{"compound": "PdNaPS₄", "space_group": "I4/mcm, No. 140", "method": "r2SCAN", "isochoric heat capacity (50 K) [J/(mol K)]": 46.2, "isochoric heat capacity (100 K) [J/(mol K)]": 88.9, "isochoric heat capacity (200 K) [J/(mol K)]": 133.0, "isochoric heat capacity (298 K) [J/(mol K)]": 151.2, "isochoric heat capacity (600 K) [J/(mol K)]": 168.0, "isochoric heat capacity (1000 K) [J/(mol K)]": 172.2}
{"compound": "V₂Ni₂SrO₈", "space_group": "R-3, No. 148", "method": "r2SCAN+U", "isochoric heat capacity (50 K) [J/(mol K)]": 43, "isochoric heat capacity (100 K) [J/(mol K)]": 109, "isochoric heat capacity (200 K) [J/(mol K)]": 198, "isochoric heat capacity (298 K) [J/(mol K)]": 243, "isochoric heat capacity (600 K) [J/(mol K)]": 296, "isochoric heat capacity (1000 K) [J/(mol K)]": 313}
{"compound": "Al₄SrS₇", "space_group": "Pmn2₁, No. 31", "method": "r2SCAN", "isochoric heat capacity (50 K) [J/(mol K)]": 62, "isochoric heat capacity (100 K) [J/(mol K)]": 133, "isochoric heat capacity (200 K) [J/(mol K)]": 217, "isochoric heat capacity (298 K) [J/(mol K)]": 254, "isochoric heat capacity (600 K) [J/(mol K)]": 287, "isochoric heat capacity (1000 K) [J/(mol K)]": 294}
{"compound": "NdGaO3", "space_group": "Pnma", "method": "r2SCAN", "isochoric heat capacity (50 K) [J/(mol K)]": 14.5, "isochoric heat capacity (100 K) [J/(mol K)]": 41.0, "isochoric heat capacity (200 K) [J/(mol K)]": 80.0, "isochoric heat capacity (298 K) [J/(mol K)]": 99.0, "isochoric heat capacity (600 K) [J/(mol K)]": 117.0, "isochoric heat capacity (1000 K) [J/(mol K)]": 122.0, "expt.": "heat capacity = 423 J/(mol K) for Nd4Ga4O12 (295 K, quoted experimental value)"}
{"compound": "Au₂BaSiSe₃S", "space_group": "P1, No. 1", "method": "r2SCAN+rVV10", "isochoric heat capacity (50 K) [J/(mol K)]": 87.2, "isochoric heat capacity (100 K) [J/(mol K)]": 134.4, "isochoric heat capacity (200 K) [J/(mol K)]": 172.0, "isochoric heat capacity (298 K) [J/(mol K)]": 185.6, "isochoric heat capacity (600 K) [J/(mol K)]": 196.0, "isochoric heat capacity (1000 K) [J/(mol K)]": 198.4}
{"compound": "IrBa₄O₆", "space_group": "R-3c, No. 167", "method": "r2SCAN", "isochoric heat capacity (50 K) [J/(mol K)]": 67, "isochoric heat capacity (100 K) [J/(mol K)]": 133, "isochoric heat capacity (200 K) [J/(mol K)]": 208, "isochoric heat capacity (298 K) [J/(mol K)]": 239, "isochoric heat capacity (600 K) [J/(mol K)]": 264, "isochoric heat capacity (1000 K) [J/(mol K)]": 271}
{"compound": "LiAsO3", "space_group": "C2/c", "method": "r2SCAN", "isochoric heat capacity (50 K) [J/(mol K)]": 13.0, "isochoric heat capacity (100 K) [J/(mol K)]": 36.5, "isochoric heat capacity (200 K) [J/(mol K)]": 70.0, "isochoric heat capacity (298 K) [J/(mol K)]": 89.0, "isochoric heat capacity (600 K) [J/(mol K)]": 112.0, "isochoric heat capacity (1000 K) [J/(mol K)]": 119.5}
{"compound": "ZnOHF", "space_group": "Pnma, No. 62", "method": "r2SCAN", "isochoric heat capacity (50 K) [J/(mol K)]": 10.8, "isochoric heat capacity (100 K) [J/(mol K)]": 30.8, "isochoric heat capacity (200 K) [J/(mol K)]": 56.8, "isochoric heat capacity (298 K) [J/(mol K)]": 69.6, "isochoric heat capacity (600 K) [J/(mol K)]": 84.4, "isochoric heat capacity (1000 K) [J/(mol K)]": 89.6}
{"compound": "CuSnSbS4", "space_group": "Imma", "method": "r2SCAN", "isochoric heat capacity (50 K) [J/(mol K)]": 52.5, "isochoric heat capacity (100 K) [J/(mol K)]": 107.8, "isochoric heat capacity (200 K) [J/(mol K)]": 150.5, "isochoric heat capacity (298 K) [J/(mol K)]": 163.1, "isochoric heat capacity (600 K) [J/(mol K)]": 171.5, "isochoric heat capacity (1000 K) [J/(mol K)]": 173.6}
{"compound": "AlFeSr₂O₆", "space_group": "P4/mmm, No. 123", "method": "r2SCAN+U", "isochoric heat capacity (50 K) [J/(mol K)]": 23, "isochoric heat capacity (100 K) [J/(mol K)]": 80, "isochoric heat capacity (200 K) [J/(mol K)]": 163, "isochoric heat capacity (298 K) [J/(mol K)]": 201, "isochoric heat capacity (600 K) [J/(mol K)]": 235, "isochoric heat capacity (1000 K) [J/(mol K)]": 244}
{"compound": "ZnMnIrO6", "space_group": "P-31c", "method": "r2SCAN+U", "isochoric heat capacity (50 K) [J/(mol K)]": 20.7, "isochoric heat capacity (100 K) [J/(mol K)]": 59.4, "isochoric heat capacity (200 K) [J/(mol K)]": 124.2, "isochoric heat capacity (298 K) [J/(mol K)]": 163.8, "isochoric heat capacity (600 K) [J/(mol K)]": 205.2, "isochoric heat capacity (1000 K) [J/(mol K)]": 216.9}
{"compound": "Fe₂Sr₂BaO₆", "space_group": "I4/mmm, No. 139", "method": "r2SCAN+U", "isochoric heat capacity (50 K) [J/(mol K)]": 46, "isochoric heat capacity (100 K) [J/(mol K)]": 117, "isochoric heat capacity (200 K) [J/(mol K)]": 196, "isochoric heat capacity (298 K) [J/(mol K)]": 231, "isochoric heat capacity (600 K) [J/(mol K)]": 262, "isochoric heat capacity (1000 K) [J/(mol K)]": 270}
{"compound": "Cr₄FeLiO₈", "space_group": "F-43m, No. 216", "method": "r2SCAN+U", "isochoric heat capacity (50 K) [J/(mol K)]": 14, "isochoric heat capacity (100 K) [J/(mol K)]": 63, "isochoric heat capacity (200 K) [J/(mol K)]": 178, "isochoric heat capacity (298 K) [J/(mol K)]": 248, "isochoric heat capacity (600 K) [J/(mol K)]": 319, "isochoric heat capacity (1000 K) [J/(mol K)]": 337}
{"compound": "spinel CdCr2O4", "space_group": "Fd-3m", "method": "r2SCAN+U", "isochoric heat capacity (50 K) [J/(mol K)]": 14.7, "isochoric heat capacity (100 K) [J/(mol K)]": 42.7, "isochoric heat capacity (200 K) [J/(mol K)]": 97.3, "isochoric heat capacity (298 K) [J/(mol K)]": 128.8, "isochoric heat capacity (600 K) [J/(mol K)]": 161.0, "isochoric heat capacity (1000 K) [J/(mol K)]": 169.4}
{"compound": "Ba3HfIr2O9", "space_group": "P63/mmc", "method": "r2SCAN", "isochoric heat capacity (50 K) [J/(mol K)]": 69, "isochoric heat capacity (100 K) [J/(mol K)]": 153, "isochoric heat capacity (200 K) [J/(mol K)]": 253, "isochoric heat capacity (298 K) [J/(mol K)]": 303, "isochoric heat capacity (600 K) [J/(mol K)]": 352, "isochoric heat capacity (1000 K) [J/(mol K)]": 366}
{"compound": "Pd₃B", "space_group": "Pnma, No. 62", "method": "r2SCAN", "isochoric heat capacity (50 K) [J/(mol K)]": 26.0, "isochoric heat capacity (100 K) [J/(mol K)]": 56.4, "isochoric heat capacity (200 K) [J/(mol K)]": 80.8, "isochoric heat capacity (298 K) [J/(mol K)]": 90.0, "isochoric heat capacity (600 K) [J/(mol K)]": 97.2, "isochoric heat capacity (1000 K) [J/(mol K)]": 98.8}
{"compound": "VSc₂MnO₆", "space_group": "P1, No. 1", "method": "r2SCAN+U", "isochoric heat capacity (50 K) [J/(mol K)]": 17, "isochoric heat capacity (100 K) [J/(mol K)]": 65, "isochoric heat capacity (200 K) [J/(mol K)]": 149, "isochoric heat capacity (298 K) [J/(mol K)]": 191, "isochoric heat capacity (600 K) [J/(mol K)]": 232, "isochoric heat capacity (1000 K) [J/(mol K)]": 243}
{"compound": "PbAgEr", "space_group": "P-62m, No. 189", "method": "r2SCAN", "isochoric heat capacity (50 K) [J/(mol K)]": 44.7, "isochoric heat capacity (100 K) [J/(mol K)]": 64.5, "isochoric heat capacity (200 K) [J/(mol K)]": 72.0, "isochoric heat capacity (298 K) [J/(mol K)]": 73.5, "isochoric heat capacity (600 K) [J/(mol K)]": 74.4, "isochoric heat capacity (1000 K) [J/(mol K)]": 74.7}
{"compound": "SnGaZnSb₃", "space_group": "Imm2, No. 44", "method": "r2SCAN+rVV10", "isochoric heat capacity (50 K) [J/(mol K)]": 61.2, "isochoric heat capacity (100 K) [J/(mol K)]": 108.6, "isochoric heat capacity (200 K) [J/(mol K)]": 136.8, "isochoric heat capacity (298 K) [J/(mol K)]": 143.4, "isochoric heat capacity (600 K) [J/(mol K)]": 148.2, "isochoric heat capacity (1000 K) [J/(mol K)]": 149.4}
{"compound": "Fe₂MgO₄", "space_group": "Cmcm, No. 63", "method": "r2SCAN+U", "isochoric heat capacity (50 K) [J/(mol K)]": 12.6, "isochoric heat capacity (100 K) [J/(mol K)]": 46.2, "isochoric heat capacity (200 K) [J/(mol K)]": 105.0, "isochoric heat capacity (298 K) [J/(mol K)]": 135.1, "isochoric heat capacity (600 K) [J/(mol K)]": 163.1, "isochoric heat capacity (1000 K) [J/(mol K)]": 170.1, "expt.": "Fe2MgO4 (Fd-3m): heat capacity = 34.35 cal/(mol K) (298 K)"}
{"compound": "YbTlS₂", "space_group": "R-3m, No. 166", "method": "r2SCAN", "isochoric heat capacity (50 K) [J/(mol K)]": 42.4, "isochoric heat capacity (100 K) [J/(mol K)]": 70.8, "isochoric heat capacity (200 K) [J/(mol K)]": 90.4, "isochoric heat capacity (298 K) [J/(mol K)]": 95.2, "isochoric heat capacity (600 K) [J/(mol K)]": 98.8, "isochoric heat capacity (1000 K) [J/(mol K)]": 99.2}
{"compound": "melilite-type ZnSr₂Ge₂OS₆", "method": "r2SCAN", "isochoric heat capacity (50 K) [J/(mol K)]": 74, "isochoric heat capacity (100 K) [J/(mol K)]": 156, "isochoric heat capacity (200 K) [J/(mol K)]": 235, "isochoric heat capacity (298 K) [J/(mol K)]": 265, "isochoric heat capacity (600 K) [J/(mol K)]": 289, "isochoric heat capacity (1000 K) [J/(mol K)]": 295}
{"compound": "V₂O₅", "space_group": "Cc, No. 9", "method": "r2SCAN", "isochoric heat capacity (50 K) [J/(mol K)]": 21.7, "isochoric heat capacity (100 K) [J/(mol K)]": 53.9, "isochoric heat capacity (200 K) [J/(mol K)]": 100.1, "isochoric heat capacity (298 K) [J/(mol K)]": 125.3, "isochoric heat capacity (600 K) [J/(mol K)]": 156.8, "isochoric heat capacity (1000 K) [J/(mol K)]": 167.3, "expt.": "V2O5 (Pmmn): heat capacity = 127.7 J/(mol K) (298 K)"}
{"compound": "beta-brass (ZnCu)", "space_group": "Pm-3m, No. 221", "method": "r2SCAN", "isochoric heat capacity (50 K) [J/(mol K)]": 16.2, "isochoric heat capacity (100 K) [J/(mol K)]": 34.2, "isochoric heat capacity (200 K) [J/(mol K)]": 45.0, "isochoric heat capacity (298 K) [J/(mol K)]": 47.6, "isochoric heat capacity (600 K) [J/(mol K)]": 49.2, "isochoric heat capacity (1000 K) [J/(mol K)]": 49.6, "expt.": "heat capacity = 49.2 J/(mol K) (298 K)"}
{"compound": "TiCrF₆", "space_group": "P-1, No. 2", "method": "r2SCAN+U", "isochoric heat capacity (50 K) [J/(mol K)]": 23.2, "isochoric heat capacity (100 K) [J/(mol K)]": 70.4, "isochoric heat capacity (200 K) [J/(mol K)]": 132.8, "isochoric heat capacity (298 K) [J/(mol K)]": 161.6, "isochoric heat capacity (600 K) [J/(mol K)]": 188.8, "isochoric heat capacity (1000 K) [J/(mol K)]": 195.2}
{"compound": "perovskite CrTmO₃", "method": "r2SCAN+U", "isochoric heat capacity (50 K) [J/(mol K)]": 13.0, "isochoric heat capacity (100 K) [J/(mol K)]": 34.5, "isochoric heat capacity (200 K) [J/(mol K)]": 72.5, "isochoric heat capacity (298 K) [J/(mol K)]": 94.0, "isochoric heat capacity (600 K) [J/(mol K)]": 115.5, "isochoric heat capacity (1000 K) [J/(mol K)]": 121.0}
{"compound": "Cs2Gd6N2Te7", "space_group": "C2/m", "method": "r2SCAN+rVV10", "isochoric heat capacity (50 K) [J/(mol K)]": 216, "isochoric heat capacity (100 K) [J/(mol K)]": 321, "isochoric heat capacity (200 K) [J/(mol K)]": 381, "isochoric heat capacity (298 K) [J/(mol K)]": 401, "isochoric heat capacity (600 K) [J/(mol K)]": 418, "isochoric heat capacity (1000 K) [J/(mol K)]": 422}
{"compound": "2H-WS2", "space_group": "P63/mmc", "method": "r2SCAN+rVV10", "isochoric heat capacity (50 K) [J/(mol K)]": 9.9, "isochoric heat capacity (100 K) [J/(mol K)]": 26.4, "isochoric heat capacity (200 K) [J/(mol K)]": 52.2, "isochoric heat capacity (298 K) [J/(mol K)]": 63.0, "isochoric heat capacity (600 K) [J/(mol K)]": 71.7, "isochoric heat capacity (1000 K) [J/(mol K)]": 73.5, "expt.": "heat capacity = 63.5 J/(mol K) (C7, 298.15 K)"}
{"compound": "TiTe₂O₆", "space_group": "P2₁/c, No. 14", "method": "r2SCAN", "isochoric heat capacity (50 K) [J/(mol K)]": 38.7, "isochoric heat capacity (100 K) [J/(mol K)]": 81.0, "isochoric heat capacity (200 K) [J/(mol K)]": 139.5, "isochoric heat capacity (298 K) [J/(mol K)]": 171.9, "isochoric heat capacity (600 K) [J/(mol K)]": 207.0, "isochoric heat capacity (1000 K) [J/(mol K)]": 217.8}
{"compound": "PbO2", "space_group": "Pnma", "method": "r2SCAN", "isochoric heat capacity (50 K) [J/(mol K)]": 12.9, "isochoric heat capacity (100 K) [J/(mol K)]": 27.9, "isochoric heat capacity (200 K) [J/(mol K)]": 50.4, "isochoric heat capacity (298 K) [J/(mol K)]": 61.2, "isochoric heat capacity (600 K) [J/(mol K)]": 70.8, "isochoric heat capacity (1000 K) [J/(mol K)]": 73.2, "expt.": "PbO2 (P42/mnm): heat capacity = 64.64 J/(mol K) (298 K)"}
{"compound": "hexagonal Gd2O3", "space_group": "P-3m1", "method": "r2SCAN", "isochoric heat capacity (50 K) [J/(mol K)]": 22.5, "isochoric heat capacity (100 K) [J/(mol K)]": 51.5, "isochoric heat capacity (200 K) [J/(mol K)]": 87.0, "isochoric heat capacity (298 K) [J/(mol K)]": 104.0, "isochoric heat capacity (600 K) [J/(mol K)]": 118.5, "isochoric heat capacity (1000 K) [J/(mol K)]": 122.5, "expt.": "Gd2O3 (Ia-3): heat capacity = 106.7 J/(mol K) (298.15 K, evaluated compilation)"}
{"compound": "EuGe3", "space_group": "P63/mmc", "method": "r2SCAN", "isochoric heat capacity (50 K) [J/(mol K)]": 47.6, "isochoric heat capacity (100 K) [J/(mol K)]": 78.8, "isochoric heat capacity (200 K) [J/(mol K)]": 93.6, "isochoric heat capacity (298 K) [J/(mol K)]": 96.8, "isochoric heat capacity (600 K) [J/(mol K)]": 99.2, "isochoric heat capacity (1000 K) [J/(mol K)]": 99.6}